ZnAuO2 (P-1, No. 2) by r²SCAN shifted to the HSE06 gap -> theoretical E_onset − Eg 0.45 eV, absorption threshold for vertical transitions at α = 10 μm⁻¹ 3.13 eV, linear absorption coefficient (direct transitions, 589 nm) 0.00 per μm, ideal solar cell efficiency η (thickness L = 0.5 μm, direct absorption) 14.3 %
GeBrF (Pnma, No. 62) by HSE06, with r²SCAN's spin-orbit correction -> theoretical absorber energy bandgap (Eg) in the photodiode 3.91 eV
La2Pt3 (Fdd2, No. 43) by r2SCAN meta-GGA -> absorption cross section per particle volume (C_abs/V) for a small sphere immersed in water, 400 to 700 nm 14 μm²/μm³, absorption cross section per particle volume (C_abs/V) for a small sphere immersed in water, 700 to 1350 nm 5.1 μm²/μm³
KNd2NbO6 (C2/m, No. 12) by r2SCAN meta-GGA (remark: 4f levels left out) -> energy above hull (E_hull) 0.0 meV atom⁻¹, density ρ 5.66 g/cm^3
CsTlY2S4 (P-6m2) by r²SCAN+rVV10 -> energy above hull (E_hull) 2 meV atom⁻¹, energy of cohesion 4.97 eV per atom, density ρ 4.92 g/cm^3, formation energy with SOC -1.938 eV per atom
FeNbF6 (Fm-3m, No. 225) by optB88-vdW+U -> density of states N(E) averaged over approximately EF ± 0.4 eV 0.587 states/eV per atom, DOS spin polarization near EF -99.36 %, maximum spin magnetic moment on a single atom 3.879 μ_B
Mg(ClO2)2·6H2O (P42/nmc, No. 137) by r²SCAN+rVV10 -> energy spacing of the two uppermost valence bands 0.00 eV
LuCu3P2 (P-3m1, No. 164) by r²SCAN+rVV10+SOC -> density of states N(E) averaged over approximately EF ± 0.2 eV 0.066 states/eV per atom
Pt4SiB (C2/m, No. 12) by r2SCAN meta-GGA -> volume 14.2 Å3/atom
Ni5GaAs2 (Immm, No. 71) by r2SCAN meta-GGA -> bare Drude plasma energy 4.17 eV, smallest principal Drude plasma energy ħω_p 3.34 eV, lowest plasmon energy 18.27 eV, quasi-static Q_LSPR (−ε1/ε2) at 633 nm 0.47, solar absorptance of an opaque sample 38 %, daylight transmittance of a 10 nm film 32 %
rutile tin(IV) oxide, Ga_Sn–Al_Sn complex by PBE0 -> trap level Et − Ev (-/2-) 1.92 eV
La2Ru2Sn (C2/c) by r2SCAN meta-GGA -> modulus of rigidity 27.2 GPa, elastic modulus (E) 74.0 GPa, Poisson ratio 0.36, density ρ 8.37 g/cm^3, bulk modulus B 87.7 GPa, A^U 0.47
monolayer Sb2Te3 on TiSe2 by r²SCAN+rVV10 -> unrelaxed W_sep 0.273 J/m^2, interlayer distance 3.40 Å, contact work function 5.52 eV, vacuum-level shift ΔE_vac upon sheet adsorption -0.547 eV
lanthanum monobismuthide (Fm-3m, No. 225) by the relaxation of a second structure type (r²SCAN) -> DFT-calculated energy gap of the sphalerite-type polymorph 1.48 eV
YPd3Ga4 (P4/mmm, No. 123) by r2SCAN meta-GGA -> number of 4p electrons per gallium atom in filled states 2.1, occupied Ga 4p band center relative to the Fermi level -3.50 eV
wurtzite zinc monoxide by RPBE -> longitudinal acoustic velocity (vL) 5.70 km s⁻¹, transverse speed of sound 2.81 km s⁻¹, Debye characteristic temperature 401 K; vs experimental value: longitudinal speed of sound 6.4 km/s (300 K), transverse speed of sound 2.84 km/s (Voigt-Reuss-Hill average of measured elastic constants), Debye temperature 400 K (wurtzite, 300 K)
BaNiN3 (C2/m, No. 12) by r²SCAN + SOC (remark: The undoped crystal's own electrons and holes change the coefficient by 10 μV/K or more up to 10¹⁹ per cm³ at 600 K and up to 10²⁰ at 900 K, and the second set's often at heavier doping and lower temperature too. Those values, of which some even have their sign reversed, hang on the gap, and on giving electrons and holes the same relaxation time. r2SCAN usually makes a gap too narrow. HSE06 gives these bands a gap of 1.66 eV; The holes are so heavy that they may hop rather than move in bands, which the calculation assumes) -> relaxation-time-normalized electrical conductivity of the undoped crystal along its most conductive axis at 300 K 8.6e-05 ×10¹⁸ per Ω m s, relaxation-time-normalized electrical conductivity of the undoped crystal along its most conductive axis at 600 K 0.050 ×10¹⁸ per Ω m s, relaxation-time-normalized electrical conductivity of the undoped crystal along its most conductive axis at 900 K 0.43 ×10¹⁸ per Ω m s, undoped electrical conductivity over relaxation time along the second principal axis at 300 K 7.5e-05 ×10¹⁸ per Ω m s, undoped electrical conductivity over relaxation time along the second principal axis at 600 K 0.044 ×10¹⁸ per Ω m s, undoped electrical conductivity over relaxation time along the second principal axis at 900 K 0.34 ×10¹⁸ per Ω m s
TiAuZn (P-3m1), on the lattice of TiRhZn by WC -> theoretical energy gap 0.00 eV
Gd2BiO2 (001)/hexagonal molybdenum disulfide (0001) junction by r²SCAN+rVV10 (remark: this method failed a lab check: work of separation) -> ideal work of separation 1.84 J/m^2
gadolinium hafnate (Pmm2, No. 25) by r2SCAN meta-GGA -> density ρ 8.95 g/cm^3, energy of cohesion 7.49 eV per atom
Sr2CuO2Br (R-3m), O on Br's site, in the growth that favours it most by r²SCAN with HSE06 band edges (remark: further charges may be stable) -> defect formation energy ΔHD,q (q = 0, EF = EV) 2.54 eV, defect formation energy ΔHD,q (q = -1, EF = EV) 3.72 eV
WMoSe2S2 (P-6m2, No. 187), N_Se defect by r²SCAN+rVV10 with HSE06 band edges -> N_unpaired (q = 0) 1, N_unpaired (q = -1) 0.00
Sr2PdCu6Si (R-3m, No. 166) by r2SCAN meta-GGA -> Sr 4d PDOS at EF (states/eV/Sr atom) 0.41, Pd 4d PDOS at EF (states/eV/Pd atom) 0.23, Cu 3d PDOS at EF (states/eV/Cu atom) 0.093, Si 3p PDOS at EF (states/eV/Si atom) 0.39
Ti4Sb2P (Pbam) by r2SCAN meta-GGA -> absorption cross section per particle volume (C_abs/V) for a small sphere immersed in water, 400 to 700 nm 16 μm²/μm³, absorption cross section per particle volume (C_abs/V) for a small sphere immersed in water, 700 to 1350 nm 5.8 μm²/μm³